Simulation summary

1. RhPt6Cu (space group C2/m, No. 12): DFT (r2SCAN) volume 15 Å³ per atom
2. Cu2ZnGa (space group Fm-3m, No. 225): DFT (r2SCAN) volume 13 Å³ per atom
3. RbAg2TaTe4 (space group Pna21): DFT (r2SCAN) volume 36 Å³ per atom
4. Sc3MgB4N2 (space group R-3m, No. 166): DFT (r2SCAN) volume 10 Å³ per atom
5. K2BiPaO6 (space group P4/mmm, No. 123): DFT (r2SCAN) volume 16 Å³ per atom
6. BiPaCl2F6 (space group Pmmn, No. 59): r2SCAN+rVV10 volume 19 Å³ per atom
7. CsLaP4O12 (space group P2_1, No. 4): hybrid DFT (HSE06) volume 17 Å³ per atom; vs lab value: volume 16.23 Å³/atom (293 K, diffraction)
8. MgSc2Hf (space group P4/mmm, No. 123): DFT (PBEsol) volume 23 Å³ per atom
9. Ni5Cu7 (space group P3m1, No. 156), external pressure of 4.5 GPa: MACE-MPA-0 (machine-learned potential) volume 11 Å³ per atom
10. Dy6Ni2Sn (space group Immm, No. 71): DFT (r2SCAN) volume 25 Å³ per atom
11. BaSr2Ca2O5 (space group C2/m): SevenNet-0 (machine-learned potential) volume 17 Å³ per atom
12. Mg2Cd2STe3 (space group Pmm2, No. 25): MACE-MPA-0 (machine-learned potential) volume 33 Å³ per atom
13. Pt3Rh (space group Pm-3m, No. 221): vdW-DF-C09 volume 15 Å³ per atom
14. Pb2TiO(AsO4)2 (space group P2_1/c, No. 14): DFT (r2SCAN) volume 14 Å³ per atom
15. CuTeAsSe (space group R3m, No. 160): DFT (r2SCAN) volume 26 Å³ per atom
16. Si (space group C2/m, No. 12): DFT (r2SCAN) volume 20 Å³ per atom; vs lab value: Si (Fd-3m): volume 20.02 Å³/atom (diffraction)
17. BaAu2TiTe4 (space group I222, No. 23): DFT (PBEsol) volume 31 Å³ per atom
18. galena (PbS), +3% [110] uniaxial strain: DFT-LDA volume 25 Å³ per atom; vs lab value: unstrained PbS (Fm-3m): volume 25.91 Å³/atom (150 K, diffraction)
19. Cs2Al2Si3O10 (space group Fdd2, No. 43): DFT (r2SCAN) volume 16 Å³ per atom
20. PaON (space group F-43m, No. 216): DFT (r2SCAN) volume 13 Å³ per atom
21. Cu3SnO4 (space group Cm, No. 8): DFT (r2SCAN) volume 13 Å³ per atom
22. TiNb3S8 (space group P-3m1, No. 164): GFN1-xTB (tight binding) (remark: doubtful: it relaxed to a cell whose proportions differ from the given one's by over 8%) volume 16 Å³ per atom
23. AgMn3Sn2S8 (space group R3m): DFT (r2SCAN) volume 21 Å³ per atom
24. CsLiSi2O5 (space group P2_1, No. 4): DFT (r2SCAN) volume 14 Å³ per atom
25. C54-TiSi2, -2.4% [100] uniaxial strain: AM05 volume 14 Å³ per atom; vs lab value: unstrained TiSi2 (Fddd): volume 14.14 Å³/atom (diffraction)
26. LuMgSn2 (space group P4/nmm, No. 129): hybrid DFT (HSE06) volume 24 Å³ per atom
27. Ta3Nb8SbO28F4 (space group Cmmm, No. 65): hybrid DFT (HSE06) volume 12 Å³ per atom
28. LaCdIn2Al4 (space group P4/mmm, No. 123): DFT (r2SCAN) volume 23 Å³ per atom
29. Ti2Cr2C3 (space group R-3m), no spin: DFT (r2SCAN) volume 10 Å³ per atom
30. HfV5W2 (space group I4/mmm): DFT (PBEsol) volume 15 Å³ per atom
31. Li13Zn11N12 (space group P3m1): DFT (r2SCAN) volume 10 Å³ per atom
32. Ag4Cd2SiGeS8 (space group Pm, No. 6), ε_biax = -1% in the (001) plane: DFT (PBEsol) volume 22 Å³ per atom